First-principles data

DFT (r2SCAN) gives orthorhombic yttrium chromium sulfide (YCr2S4) in Imma, No. 74 a n(Y 4d) per atom summed over filled states of 1.8, a n(Cr 3d) per atom summed over filled states of 4.7, a centre of gravity of the occupied Cr 3d states with respect to the top of the valence band of -2.86 eV, a n(S 3p) per atom summed over filled states of 4.7 and a centre of gravity of the occupied S 3p states with respect to the top of the valence band of -4.07 eV. DFT (r2SCAN) gives orthorhombic ScCoGa2 intermetallic in Pnma, No. 62 a magnitude of the Co quadrupole coupling constant of 25.1 MHz, a highest NQR transition frequency for Co of 5.37 MHz, a Vzz at the Ga nucleus of 7.97 ×10²¹ V/m², a ηQ(Ga) of 0.65, a magnitude of the Ga quadrupole coupling constant of 33.0 MHz and a highest NQR transition frequency for Ga of 17.6 MHz. DFT (r2SCAN) gives Zr3GaCN in P-3m1 a Vzz at the N nucleus of -0.51 ×10²¹ V/m², a ηQ(N) of 0.00, a magnitude of the N quadrupole coupling constant of 0.254 MHz and a highest NQR transition frequency for N of 0.191 MHz. PBEsol with spin–orbit coupling gives Hf2PdSb3 in P-4m2 a superconducting energy gap of 0.17 meV, a relative width of the superconducting gap distribution of 41 %, a London penetration length of 66 nm, a superconducting coherence length of 400 nm, an electronic heat capacity coefficient renormalised by electron-phonon coupling of 10 mJ/(K² mol of formula units) and a N(EF) for both spins of 0.47 per eV per atom. DFT (r2SCAN) predicts that half-Heusler RhSbTi (600 K) has a third-order anharmonic force in classically sampled thermal configurations as a percent of the harmonic force of 20, a percent 4-phonon contribution to τ⁻¹ of heat-carrying phonons of 8 and a Wigner coherence term as a percentage of total κL of 1. DFT (r2SCAN) gives Sc5GeSe5 in C2/m a Drude plasma frequency of 2.77 eV, a Fermi-surface rms average of vF of 5.28 ×10⁵ m/s, an electrical resistivity times electron MFP of 34.4 ×10⁻¹⁶ Ω m², a minimum unscreened plasma frequency of 2.56 eV, a ħω_p (max) of 3.05 eV and a resistivity–mean free path product along the best axis of 28.9 ×10⁻¹⁶ Ω m². HSE06+BSE predicts that monoclinic C6H4Br2O2S in Pc, No. 7 has a binding energy Eb of the lowest-energy direct exciton of 1.564 eV and an index of refraction n at a wavelength of 589 nm accounting for electron-hole attraction of 1.949. DFT-PBEsol gives trigonal cadmium mercury zinc sulfide (CdHg2ZnS4) in P3m1, No. 156 an elastic modulus C44 of 16.14 GPa, a Poisson's ratio νH in the Hill approximation of 0.366, a longitudinal sound velocity vl (polycrystalline) of 3.763 km/s, a transverse sound velocity vt of the polycrystalline aggregate of 1.729 km/s and a Debye temperature from elastic constants of 201.9 K. DFT (r2SCAN) gives SrCaCu4 in Immm a volume per atom of 20.7 Å³ per atom. r2SCAN+rVV10 predicts that trigonal strontium bismuth nitride (Sr9Bi3N2) in P-3m1, No. 164 has a N(EF) with SOC of 0.22 per eV per atom. hybrid DFT (HSE06) gives Cs2ZrP2 in Ibam a calculated Eg (direct) of 1.30 eV and a calculated band-gap energy (incl. SOC) of 1.30 eV. DFT (r2SCAN) predicts that SrMgGa2Si in Imm2 has an average QTAIM charge of Sr of 1.36 e, an average QTAIM charge of Mg of 1.50 e, an average QTAIM charge of Ga of -0.73 e and an average QTAIM charge of Si of -1.41 e. DFT (r2SCAN) gives tetragonal barium cobalt nitride (BaCo2N2) in I4/mcm, No. 140 an enthalpy of formation of -0.37 eV atom⁻¹. Stillinger-Weber (force field) gives 15R-SZn (+4.5% isotropic strain within the (0001) plane) a volume per atom of 20.6 Å³ per atom. In experiments on unstrained SZn (15-layer polytype, R3m), the volume is 19.85 Å³/atom (diffraction). r2SCAN+rVV10 gives fcc Pt(100) on orthorhombic CaZrO3(100), coincidence cell 4 a d_min (film–substrate) of 2.04 Å and an interface dipole of 1.48 eV. DFT (r2SCAN) predicts that tetragonal titanium sulfide (TiS2) in P42/mnm, No. 136 (under 2 GPa) has an a-axis length of 5.821 Å, a lattice parameter c of 3.402 Å, a theoretical density of 3.226 g/cm³, an average distance from each atom to its closest neighbor of 2.359 Å, a shortest S nearest-neighbour distance of 2.359 Å and a largest S–ligand distance in the first coordination shell of 2.482 Å. Experiment gives TiS2 (hexagonal, P-3m1) at ambient pressure a density of 3.22 g/cm³.